Simulation summary

| Crystal | Symmetry | Case | Functional | Remark | Result | experiment |
|---|---|---|---|---|---|---|
| C5H5NO3S | P21/c | - | HSE06+D3(BJ) | - | calculated electronic band gap 4.33 eV | - |
| tetragonal Ca2SnGe2 | P4/mbm | - | PBEsol with spin–orbit coupling | - | ρ (I ∥ a) at 300 K 30 μΩ·cm; electrical resistivity along the c axis at 300 K 50 μΩ·cm | - |
| Co5(TeO3)4Cl2 | C2/c | - | r2SCAN+U+rVV10 | - | m*_DOS,h 9.9 m_0; effective density of states for holes at T = 300 K 7.8e+20 cm^-3; ΔE to next VB (same spin) 0.00 eV | - |
| orthorhombic ordered Sn0.5Ge0.5O2(110) slab | Cmmm | O termination above Sn, from the bulk band edges | HSE06 | - | conduction band minimum below the vacuum level 6.45 eV | - |
| tetragonal BaScSn | P4/nmm | - | r2SCAN+rVV10 | - | mass density 4.92 g cm⁻³; energy relative to the most stable decomposition products 24 meV/atom; cohesive energy Ec 4.02 eV per atom; D(EF) 0.24 per eV per atom | - |
| tetragonal Ni2PdPtSi2 | P4mm | - | r²SCAN | - | bulk modulus B0 216 GPa | - |
| monoclinic AgC12N2H8Cl | C2 | - | r2SCAN+rVV10 and r2SCAN | - | max. longitudinal piezo coefficient e 0.21 C/m²; maximum longitudinal piezoelectric strain coefficient 11.3 pC/N; magnitude of dh 4.9 pC/N; maximum longitudinal piezoelectric voltage coefficient g33* 299 mV m/N; maximum k_t² 3.7 %; maximum effective transverse piezoelectric coefficient e31,f 0.10 C/m² | - |
| tetragonal Fe4CoSiB2 | I4/mcm | - | r²SCAN | - | shear modulus 110 GPa; Young modulus 281 GPa | - |
| triclinic C12H12O2S | P1 | - | r2SCAN+rVV10 | - | Bader volume averaged over C sites 9.7 Å^3; Bader volume averaged over H sites 6.3 Å^3; Bader volume averaged over O sites 16.4 Å^3; Bader volume averaged over S sites 26.7 Å^3 | - |
| orthorhombic TiRh5 | Cmmm | - | r²SCAN | - | single-crystal elastic constant C44 174 GPa; single-crystal elastic constant C55 180 GPa; single-crystal elastic constant C66 175 GPa | - |
| antipolar orthorhombic ZrO2 | - | under biaxial strain of +1.6% in the (001) plane, other dimensions fixed | r²SCAN | - | calculated minimum vertical band gap 4.279 eV | unstrained ZrO2 (monoclinic, P21/c): smallest direct gap = 5.3 eV (electron energy loss spectroscopy) |
| triclinic BaIr2F12 | P-1 | - | r2SCAN+rVV10 | - | band-gap shift per unit pressure -6.0 meV/GPa; calculated volume deformation potential of the band gap aV 0.17 eV; calculated direct-gap volume deformation potential aV 0.14 eV; logarithmic volume derivative of the magnetic moment 0.06; bulk modulus (K) 28.1 GPa | - |
| spinel CuCr2Se4 | - | - | PBEsol | - | volume 19.1 Å³ per atom | volume = 19.72 Å³/atom (293 K, diffraction) |
| monoclinic Zn3TeSe2 | Cc | - | r2SCAN+rVV10 and r2SCAN | signs depend on the cell's orientation | d11 0.0 pC/N; d12 0.0 pC/N; d13 0.0 pC/N; d15 -0.1 pC/N; d24 0.2 pC/N; d26 0.0 pC/N | - |
| monoclinic Na2PbThSe4 | P2/m | - | r2SCAN+rVV10 shifted to the HSE06 gap | - | refractive index (589 nm, nearly ⊥ bc plane) 2.64; refractive index at 589 nm for light polarized along b 2.89; n(589 nm) at 3° from c 2.95 | - |
| monoclinic K2FePt2O6 | C2/m | - | r2SCAN+U | - | effective hole mass parallel to a 20 m_0 | - |